r2SCAN meta-GGA gives Ta7Nb in I4/mmm a formation energy of 0.00 eV/atom.
r2SCAN meta-GGA gives Ni5 Ti1 in Cmmm, No. 65 a formation energy of -0.26 eV/atom.
r2SCAN meta-GGA gives a random solid solution of Zr1.25Y3.75Si3 in P6_3/mcm, No. 193 a formation energy of -0.74 eV/atom.
SevenNet-l3i5 (machine-learned potential) gives Au5 Sn1 in P2/m, No. 10 (remark: doubtful: it relaxed to a cell whose proportions differ from the given one's by over 8%) a formation energy of -0.04 eV/atom. In experiments on Au5 Sn1 (ζ′, hcp, R32), the formation enthalpy is -34.8 kJ/mol, or -0.0601 eV/atom.
r2SCAN meta-GGA gives Ga1 Ni1 Sr6 in Amm2, No. 38 a formation energy of -0.07 eV/atom.
r2SCAN meta-GGA gives La1 Pt2 Sc1 Zn2 in P-3m1, No. 164 a formation energy of -0.96 eV/atom.
r2SCAN meta-GGA predicts that Co1 Ni1 in Pmma, No. 51 has a formation energy of -0.02 eV/atom.
r2SCAN meta-GGA predicts that In2 Mg6 Zn1 in P4_2/mnm, No. 136 has a formation energy of -0.07 eV/atom.
r2SCAN meta-GGA predicts that Cu1 Mg2 O8 P2 in P-1, No. 2 has a formation energy of -2.47 eV/atom.
r²SCAN+rVV10 predicts that Ba2 Sn1 Te5 in Pnma, No. 62 has a formation energy of -1.18 eV/atom.
r2SCAN meta-GGA gives ordered LaGa1.5Al1.5 in Pm, No. 6 a formation energy of -0.57 eV/atom.
r²SCAN+rVV10 gives titanium nickelide austenite a formation energy of -0.33 eV/atom. When TiNi (Pm-3m) is measured, the formation enthalpy is -67 kJ/mol (B2).
r²SCANh gives TiO2 in Pbcn a formation energy of -3.35 eV/atom. As measured, TiO2 (phase not stated) has a formation enthalpy of -944.7 kJ/mol (298 K).
r2SCAN meta-GGA predicts that Hf1 In1 Pd1 Rh1 in F-43m, No. 216 has a formation energy of -0.77 eV/atom.
r2SCAN meta-GGA predicts that Rh2 Y1 Zr1 in P4/mmm, No. 123 has a formation energy of -0.81 eV/atom.
r²SCAN+rVV10 gives Ca1 O11 Ta4 in P6_322, No. 182 a formation energy of -3.25 eV/atom.
r2SCAN meta-GGA predicts that GaHfN in Cmcm has a formation energy of -0.96 eV/atom.
r²SCAN+rVV10 predicts that Au1 K2 Rb3 Sb2 in R-3m, No. 166 has a formation energy of -0.60 eV/atom.
r2SCAN meta-GGA predicts that As27 Ga26 Hf1 in F-43m, No. 216 has a formation energy of -0.43 eV/atom.
DFT-LDA gives TaWNb2S8 in P3m1 (remark: doubtful: it includes the strain energy of another functional's geometry) a formation energy of -1.14 eV/atom.
r2SCAN meta-GGA predicts that Au1 Co4 Ti5 in P4/mmm, No. 123 has a formation energy of -0.39 eV/atom.
r²SCAN+rVV10 predicts that RbCrTe2 in R-3m has a formation energy of -0.80 eV/atom.
r2SCAN meta-GGA predicts that Mg1 Nd4 Ru1 in F-43m, No. 216 has a formation energy of -0.20 eV/atom.
r²SCAN+rVV10 predicts that Mg1 Mn1 Te4 in P2_1/c, No. 14 has a formation energy of -0.56 eV/atom.
r2SCAN meta-GGA predicts that Al1 Ga1 Ir4 Zn2 in P4/mmm, No. 123 has a formation energy of -0.54 eV/atom.
r2SCAN meta-GGA gives Hf2Si in P63/mmc a formation energy of -0.49 eV/atom. In experiments on Hf2Si (I4/mcm), the formation enthalpy is -0.65 eV/atom (298 K).
SevenNet-l3i5 (machine-learned potential) predicts that Ba2 Cu1 Li1 O4 in P4/mmm, No. 123 has a formation energy of -1.82 eV/atom.
r²SCAN+U gives Nb1 Ni2 O5 in P1, No. 1 a formation energy of -1.88 eV/atom.
r2SCAN meta-GGA predicts that Al3 Rh1 Y2 in R-3m, No. 166 has a formation energy of -0.76 eV/atom.
r²SCAN+rVV10 predicts that Ba2 Cl8 Cs1 Y1 in P2/m, No. 10 has a formation energy of -2.75 eV/atom.
N12 predicts that Mo1 O4 Zn2 in C2/c, No. 15 (remark: doubtful: it includes the strain energy of another functional's geometry) has a formation energy of -1.46 eV/atom.
r²SCAN+rVV10 gives B3 H3 O6 in Pnma, No. 62 a formation energy of -2.02 eV/atom. Measurements on it find a formation enthalpy of -791 kJ/mol for HBO2 (orthorhombic, form III, 298.15 K, solution calorimetry in water).